First-principles data

Compound & Space group & System & Method & Remark & Result & experiment \\
\hline
MnCo2In2 & Immm & - & r2SCAN & - & maximum atomic magnetic moment μ_max 3.62 Bohr magnetons; saturation magnetisation μ_0M_s 0.00 T; absolute spin polarisation at the Fermi level 0.00 %; energetic preference for ferromagnetism over the lowest-lying alternative ordering -25 meV per magnetic atom & - \\
Ba4Ge2Bi5 & P2/m & - & r2SCAN+rVV10 & - & average Ba Bader charge 1.24 e; average Ge Bader charge -0.76 e; average Bi Bader charge -0.69 e & - \\
ordered Ba0.5Sr1.5ScGaO5 & P1 & temperature: 300 & HSE06 & - & phonon thermal conductivity κph at 300 K in the best heat-conducting direction, calculated with HSE06 2.54 W/(m·K); average isotopically pure lattice thermal conductivity at 300 K (BTE, HSE06) 2.41 W/(m·K); τ_4ph⁻¹/τ_tot⁻¹ for heat-carrying phonons at T = 300 K (HSE06, Boltzmann equation) 10.9 %; mean free path above which phonons carry half of the heat at 300 K (Boltzmann transport, HSE06) 31.3 nm; lattice contribution to the a-axis thermal conductivity at 300 K (HSE06 + BTE) 2.43 W/(m·K); κL along b at 300 K (BTE, HSE06) 2.54 W/(m·K) & - \\
Nb5RuSiGe & Pmm2 & superlattice with a 1 + 1 repeat & MS-B86bl & - & calculated E_gap 0.0 eV & - \\
CrSiF6 & P-1 & - & r2SCAN+U & - & B/G ratio 1.22; longitudinal elastic wave velocity (vl) 4.29 km/s; S-wave velocity VS 2.68 km/s; mean acoustic wave velocity 2.95 km/s; Debye temp. 387 K; minimal lattice thermal conductivity (k_min) 1.0 W/(m·K) & - \\
C6H4CuN2O10 & C2/c & - & r2SCAN+rVV10 & - & energy above the convex hull 464 meV/atom; energy of cohesion 4.82 eV atom⁻¹; density 2.47 g/cc & - \\
SrLa2Te2F4 & I4/mmm & - & HSE06 & - & calculated direct band gap 1.254 eV & - \\
tetragonal ZnGeP2(110) on top of tetragonal Ga2AsP(100) [zincblende (110)] & - & - & HSE06 & not checked against measurements & VBM of ZnGeP2 relative to Ga2AsP -0.19 eV; CBM of ZnGeP2 relative to Ga2AsP -0.09 eV & - \\
MgVIr2 & P4/mmm & - & r2SCAN & - & modulus of elasticity in shear 98.6 GPa; Young's modulus 252 GPa; ν 0.28; density 13.3 g/cc; B 187 GPa; AU 0.84 & - \\
C8H5KO4 & Pca21 & - & r2SCAN+rVV10 & - & energy above the convex hull 163 meV/atom; energy of cohesion 5.37 eV atom⁻¹; density 1.73 g/cc & - \\
ordered Cs1.5K0.5TcO4 & C2/m & - & r2SCAN shifted to the HSE06 gap & - & 589 nm refractive index along an indicatrix axis inclined at 7° to a 1.38; refractive index for 589 nm light polarised parallel to the b-axis 1.65; refractive index (589 nm, nearly ⊥ ab plane) 1.71 & - \\
BaCa2CdSi2O8 & P-3m1 & - & SevenNet-0 (machine-learned potential) & without LO-TO splitting & ω_max(Γ) 967 cm^-1 & - \\
PuPt & Cmcm & - & LDA & - & net magnetic moment μ 2.6 μ_B/atom & saturation moment per atom = 0.11 μB (magnetisation) \\
tin monoselenide & Cmc21 & - & r2SCAN+rVV10 & - & E_form -0.5 eV atom⁻¹ & SnSe (Pnma): formation enthalpy = -88.6 kJ/mol \\
ordered Ga0.5Al0.5N & R3m & - & PET-OMAD-S (machine-learned potential) & - & volume per atom 11 Å3/atom & - \\
SrZnOTe & P3m1 & - & the Wannier-Mott model (on r2SCAN's masses and permittivity) & by the Wannier-Mott model & calculated excitonic binding energy entering the optical bandgap 0.06 eV & - \\
TaRuCo & P63/mmc & +1.5% uniaxial strain along [0001] & HSE06 & - & lowest q = 0 optical phonon frequency ν_opt (minus sign if imaginary) 98.52 cm^-1 & - \\
Sr2Au9Al3 & C2/c & - & r2SCAN & - & DOS(EF) 0.34 per eV per atom & - \\
MnFeN2 & R3m & - & r2SCAN & - & normalized volume derivative of the magnetic moment, (V/M)(dM/dV) 1.00; B 157 GPa & - \\
SrMgPdSi2 & I-4m2 & neutral Pd-on-Mg antisite (Pd_Mg), 25-atom cell, μi = μi(pure element) & SevenNet-0 (machine-learned potential) & - & E_f -1.1 eV & - \\
YCo2Ni & R-3m & - & r2SCAN with spin–orbit coupling & - & orbital moment of Co for c-axis magnetisation 0.077 Bohr magnetons; orbital contribution to the Co magnetic moment with spins oriented along the a axis 0.063 Bohr magnetons & - \\
TiZrIn & P63/mmc & - & PBEsol & - & elastic stiffness constant C33 182.0 GPa; elastic stiffness constant C44 57.00 GPa; Drude ħω_p (rms average over x, y and z) 3.568 eV; intraband plasma energy for polarisation parallel to the basal plane 2.720 eV; Drude ħω_p (c-axis component) 4.836 eV; directionally averaged resistivity–mean free path product 11.77 10⁻¹⁶ Ω m² & - \\
carbon & Immm & (211) surface & r2SCAN+rVV10 & - & surface energy 0.1 J/m^2 & C (graphite, P63/mmc): mean surface energy = 0.11 J/m² (powder) \\
orthorhombic Si2N2O(100) grown on orthorhombic LaFeO3(110) & - & - & r2SCAN+rVV10 & - & minimum distance across the interface d_min 1.62 Å & - \\
YRuO3 & Pnma & - & r2SCANh & - & calculated minimum direct band gap 1.41 eV; density 6.94 g/cc; E_compound − E_competing phases 56 meV/atom & band gap = 0.07 eV (temperature dependence of resistivity) \\
Ca2PtGa3 & Cm & - & r2SCAN & - & hyperbolic spectral bandwidth Δ(ħω) 0.00 eV; average interband ε₂ between 800 and 2500 nm 36 & - \\
Ca2IrInN & P4/mmm & - & r2SCAN & - & unit-cell parameter a 5.129 Å; unit-cell edge length c 3.794 Å; density 6.674 g/cc; mean distance to the closest neighbouring atom 2.423 Å & - \\
BaCu3InS4 & Ama2 & - & r2SCAN & - & Ba 5p electron count per atom (filled states) 6.0; VBM-referenced center of mass of the occupied Ba 5p partial DOS -13.02 eV; Cu 3d electron count per atom (filled states) 9.8; VBM-referenced center of mass of the occupied Cu 3d partial DOS -1.97 eV; In 5s electron count per atom (filled states) 1.0; VBM-referenced center of mass of the occupied In 5s partial DOS -7.29 eV & - \\
Cm2PoS2 & P-3m1 & - & r2SCAN+rVV10 & - & largest sphere-integrated spin magnetisation 6.68 Bohr magnetons & - \\
K4NaPa3Se8 & R-3m & - & r2SCAN+rVV10 & - & protactinium site moment 1.13 Bohr magnetons & - \\
TlHgIBr2 & P21/m & - & r2SCAN+rVV10 & - & energy above the convex hull 35 meV/atom; energy of cohesion 2.13 eV atom⁻¹; density 6.49 g/cc; E_form (SOC) -0.586 eV atom⁻¹ & - \\
hexagonal lanthanum oxysulfide & - & n-type carriers & HSE06 with spin–orbit coupling & - & maximum power factor per unit relaxation time (PF/τ) at 300 K 12 ×10¹⁰ W/(m K² s); maximum power factor per unit relaxation time (PF/τ) at 600 K 34 ×10¹⁰ W/(m K² s); maximum power factor per unit relaxation time (PF/τ) at 900 K 52 ×10¹⁰ W/(m K² s) & - \\